Compound	Symmetry	System	Method	Result	measured
HgZnTe2	P3m1	-	DFT-PBEsol	absolute entropy at 298.15 K 190.60 J/(mol K)	-
DyCu2In	Fm-3m	-	PBEsol, quasi-harmonic to first order, at constant pressure, with the electrons' part, if any	constant-pressure heat capacity at room temperature calculated with PBEsol 100.8 J/(mol K)	-
orthorhombic holmium orthoferrite (HoFeO3)	-	element: O	harmonic phonons (r²SCAN, with PBEsol+U's Born charges)	ratio of upper to lower edge energy of the lowest-energy phonon gap with the r2SCAN meta-GGA (taken as 1 if gapless) 1.02; zero-point energy (r2SCAN) 60.4 meV per atom; harmonic vibrational entropy at 298 K from r2SCAN 103.5 J/(mol K); harmonic vibrational heat capacity at 298 K calculated with r2SCAN 99.5 J/(mol K); centroid of the r2SCAN partial phonon DOS of O 415 cm-1; mean force constant of O (r2SCAN) 178 N/m	-
Cu3SbS3	R-3	-	a learned potential, harmonic, at constant volume, on a structure that the potential relaxed and DFT didn't	MLIP harmonic C_V(298 K) 161.0 J/(mol K)	-
rock-salt KBr	Fm-3m	-	DFT-PBEsol	coefficient of linear expansion at room temperature averaged over the three principal axes 38.55 10⁻⁶/K; heat-capacity-weighted average of the mode Grüneisen parameters at room temperature 1.587; C_P(T = 300 K) 51.72 J/(mol K); absolute entropy at 298.15 K 95.62 J/(mol K)	linear thermal expansion coefficient = 38.5 10⁻⁶/K (cubic, 300 K), Grüneisen parameter = 1.448 (rock salt, single crystal, 300 K), heat capacity = 52.3 J/(mol K) (298 K), standard entropy = 95.9 J/(mol K) (cubic, 298 K)
cubic Laves phase LuAl2	Fd-3m	-	DFT-PBEsol	lowest zone-centre optic mode frequency (negative when imaginary) 110.2 cm-1; coefficient of linear expansion at room temperature averaged over the three principal axes 11.64 10⁻⁶/K; heat-capacity-weighted average of the mode Grüneisen parameters at room temperature 1.515; C_P(T = 300 K) 70.71 J/(mol K); absolute entropy at 298.15 K 91.14 J/(mol K)	-
zinc-blende lithium iodide (LiI)	-	-	DFT (LDA)	orientationally averaged electronic relative permittivity ε_r,∞ 3.417; coefficient of linear expansion at room temperature averaged over the three principal axes 17.29 10⁻⁶/K; heat-capacity-weighted average of the mode Grüneisen parameters at room temperature 0.771; C_P(T = 300 K) 46.22 J/(mol K); absolute entropy at 298.15 K 80.16 J/(mol K); mean long-wavelength refractive index 1.848	LiI (Fm-3m): electronic permittivity = 3.8, linear thermal expansion coefficient = 56 10⁻⁶/K (273 to 350 K), heat capacity = 51.04 J/(mol K) (298 K), standard entropy = 86.8 J/(mol K) (298.15 K, evaluated compilation); LiI (NaCl structure, Fm-3m): Grüneisen parameter = 2.19 (from thermal data); LiI (NaCl type, Fm-3m): refractive index = 1.955 (at 589 nm, 291 K)
orthorhombic CuAl2	#71	-	DFT-PBEsol	lowest zone-centre optic mode frequency (negative when imaginary) 142.0 cm-1; coefficient of linear expansion at room temperature averaged over the three principal axes 18.91 10⁻⁶/K; heat-capacity-weighted average of the mode Grüneisen parameters at room temperature 2.264; C_P(T = 300 K) 72.18 J/(mol K); absolute entropy at 298.15 K 92.91 J/(mol K)	CuAl2 (I4/mcm): linear thermal expansion coefficient = 16.1 10⁻⁶/K, heat capacity = 73.56 J/(mol K) (290 to 373 K, mean over 17-100 C)
hexagonal DyLiS2	#186	-	PBEsol, harmonic	ratio of upper to lower edge frequency of the lowest phonon band gap (PBEsol, 1 if no gap) 1; PBEsol zero-point energy 36.1 meV per atom; PBEsol vibrational entropy S_vib at 298 K 120.8 J/(mol K)	-
AlTi2C MAX phase	-	-	a learned potential, quasi-harmonic to first order, at constant pressure, on a structure that the potential relaxed and DFT didn't	constant-pressure heat capacity at room temperature from a machine-learning potential 78.4 J/(mol K)	heat capacity = 78 J/(mol K) (ceramic, 298 K)
Ga5Si11As4	P-4m2	-	PBEsol, quasi-harmonic to first order, at constant pressure, with the electrons' part, if any	constant-pressure heat capacity at room temperature calculated with PBEsol 436 J/(mol K)	-
cubic AlB3As4	#215	-	DFT-PBEsol	coefficient of linear expansion at room temperature averaged over the three principal axes 4.545 10⁻⁶/K; heat-capacity-weighted average of the mode Grüneisen parameters at room temperature 0.773; C_P(T = 300 K) 153.44 J/(mol K); absolute entropy at 298.15 K 156.48 J/(mol K)	-
orthorhombic Sc2BiGdO6	#31	-	r²SCAN, quasi-harmonic to first order, at constant pressure, with the electrons' part, if any	heat capacity at constant pressure at room temperature (r2SCAN) 205 J/(mol K)	-
half-Heusler PtTiGe	#216	element: Ge	PBEsol, harmonic	ratio of upper to lower edge frequency of the lowest phonon band gap (PBEsol, 1 if no gap) 1.07; PBEsol zero-point energy 35.3 meV per atom; PBEsol vibrational entropy S_vib at 298 K 91.2 J/(mol K); Ge-projected mean phonon frequency from PBEsol 186 cm-1; germanium mean force constant ⟨F⟩ calculated with PBEsol 157 N/m; DFT-PBEsol per-axis ⟨u²⟩^(1/2) of Ge at T = 0 K 0.0374 Å	-
hexagonal GaMgSe2Br	#186	-	a learned potential, harmonic, at constant volume, on a structure that the potential relaxed and DFT didn't	MLIP harmonic C_V(298 K) 117.0 J/(mol K)	-
tetragonal AlLaCaO4	#107	-	PET-OMat, quasi-harmonic to first order, at constant pressure (on a structure that the potential relaxed and DFT didn't)	constant-pressure heat capacity at room temperature from a machine-learning potential 144.2 J/(mol K)	-
rhombohedral scandium borate (ScBO3)	#167	-	a learned potential, harmonic, at constant volume, on a structure that the potential relaxed and DFT didn't	MLIP harmonic C_V(298 K) 76.5 J/(mol K)	-
sinoite (disilicon dinitride oxide) (Si2N2O)	-	-	PET-OMAD-S (machine-learned potential)	lowest zone-centre optic mode frequency (negative when imaginary) 179.8 cm-1; coefficient of linear expansion at room temperature averaged over the three principal axes 1.471 10⁻⁶/K; heat-capacity-weighted average of the mode Grüneisen parameters at room temperature 0.280; C_P(T = 300 K) 70.25 J/(mol K); absolute entropy at 298.15 K 54.80 J/(mol K)	linear thermal expansion coefficient = 4.3 10⁻⁶/K (ceramic, 298 to 1273 K), standard entropy = 45.35 J/(mol K) (sinoite, 298.15 K)
beta-HGaO2	-	-	PET-OMAD-S (machine-learned potential)	lowest zone-centre optic mode frequency (negative when imaginary) 148.1 cm-1; coefficient of linear expansion at room temperature averaged over the three principal axes 9.074 10⁻⁶/K; heat-capacity-weighted average of the mode Grüneisen parameters at room temperature 1.359; C_P(T = 300 K) 59.04 J/(mol K); absolute entropy at 298.15 K 49.96 J/(mol K)	HGaO2 (Pnma): standard entropy = 51.6 J/(mol K) (298.15 K, low-temperature heat capacity calorimetry)
hexagonal Ti3Se4	#176	-	PBEsol+DMFT at 600 K with a fixed double counting	magnetic-ion contribution to the states at the poorer edge of the DMFT gap (0 if there is no gap or a wide band sets it) 0.0 %; electronic heat capacity coefficient by DMFT 8.4 mJ/(mol K²)	-
InPS4	I-4	-	DFT-PBEsol	lowest zone-centre optic mode frequency (negative when imaginary) 80.62 cm-1; coefficient of linear expansion at room temperature averaged over the three principal axes 15.16 10⁻⁶/K; heat-capacity-weighted average of the mode Grüneisen parameters at room temperature 0.623; C_P(T = 300 K) 130.26 J/(mol K); absolute entropy at 298.15 K 177.78 J/(mol K)	-
monoclinic Y4AsP2	#15	-	PBEsol, harmonic	ratio of upper to lower edge frequency of the lowest phonon band gap (PBEsol, 1 if no gap) 1.28; PBEsol zero-point energy 34.2 meV per atom; PBEsol vibrational entropy S_vib at 298 K 219.8 J/(mol K); harmonic lattice specific heat at 298 K computed with the PBEsol functional 161.7 J/(mol K)	-
CsCl-type RhBe	-	-	DFT-PBEsol	coefficient of linear expansion at room temperature averaged over the three principal axes 8.681 10⁻⁶/K; heat-capacity-weighted average of the mode Grüneisen parameters at room temperature 1.795; C_P(T = 300 K) 42.36 J/(mol K); absolute entropy at 298.15 K 44.02 J/(mol K)	-
Pb	Fm-3m	mu star: 0.09	PBEsol with spin-orbit coupling, with the coupling to phonons	Sommerfeld coefficient γ with spin-orbit coupling 3.22 mJ/(mol K²)	Sommerfeld coefficient = 2.99 mJ/(mol K²) (fcc)